compound & space group & case & experimental value & theory & result \\
\hline
Mg₂Hg₅STe₆ & R3m & - & - & r2SCAN & softest optical mode frequency at q = 0 (negative if unstable) 13.10 cm-1 \\
FeZn₁₅ & P6̄m2 & - & - & r2SCAN & normalized volume derivative of the magnetic moment, (V/M)(dM/dV) 0.79; hydrostatic bulk modulus 98.2 GPa \\
C16H12CoN2O4 & Cc & - & - & r²SCAN+rVV10 & site-projected magnetic moment of Co 2.42 μ_B \\
La₈NiIn₃ & P6₃mc & - & - & r2SCAN & PDOS(EF) of lanthanum 5d orbitals per eV per atom of La 0.80; PDOS(EF) of lanthanum 4f orbitals per eV per atom of La 0.094; PDOS(EF) of nickel 3d orbitals per eV per atom of Ni 0.47; PDOS(EF) of indium 5s orbitals per eV per atom of In 0.016; PDOS(EF) of indium 5p orbitals per eV per atom of In 0.25 \\
BaMn₂P₂ & I4/mmm & - & - & r2SCAN & convex hull distance ΔE_hull 0.0 meV/atom; cohesive energy Ec 4.10 eV atom⁻¹; density 4.82 g/cm³ \\
β-Ga₂Se₃ & Cc & - & Ga2Se3 (F-43m): refractive index 2.7 (Wemple-DiDomenico fit to the index from reflectance below the gap); Ga2Se3 (phase not stated): electronic permittivity 8.9 & r2SCAN & electronic part of the relative permittivity (εel) 6.94; ionic permittivity 3.54; real part of the refractive index 2.63; birefringence 0.081; normal-incidence reflectivity from ε∞ 0.202; αel 20.0 Å³ per formula unit \\
SiO2 & I-42d & electrons & - & r²SCAN+SOC & thermoelectric power (TEP) at room temperature with doping of 1e+18 per cubic centimetre -416 μV/K; thermoelectric power (TEP) at room temperature with doping of 1e+19 per cubic centimetre -225 μV/K; thermoelectric power (TEP) at room temperature with doping of 1e+20 per cubic centimetre -75 μV/K \\
Mn5Fe2H13 & P-31c & - & - & r2SCAN & net magnetization 0.00 μB per atom \\
Zr2WIn & P4/mmm & - & - & MS-PBEl & theoretical band gap 0.00 eV \\
BiSe₂ & C2/m & - & - & r²SCAN+rVV10 & single-crystal elastic constant C44 6.2 GPa; single-crystal elastic constant C55 22.7 GPa; single-crystal elastic constant C66 10.0 GPa; single-crystal elastic constant C15 -3.5 GPa; single-crystal elastic constant C25 -1.6 GPa; single-crystal elastic constant C35 2.8 GPa \\
CaMoB₄ & P6/mmm & - & - & r2SCAN & interband ε2 at 0.5 eV 44; interband ε2 at 0.75 eV 41; interband ε2 at 1 eV 33; interband ε2 at 1.25 eV 26; interband ε2 at 1.5 eV 18; interband ε2 at 2 eV 13 \\
Ba₃AlP₃ & Pnma & - & - & r²SCAN+rVV10 & B/G 1.73; longitudinal wave speed cL 3.99 km/s; transverse speed of sound 2.28 km/s; mean sound velocity vm 2.53 km/s; Debye characteristic temperature 243 K; κph,min 0.49 W/mK \\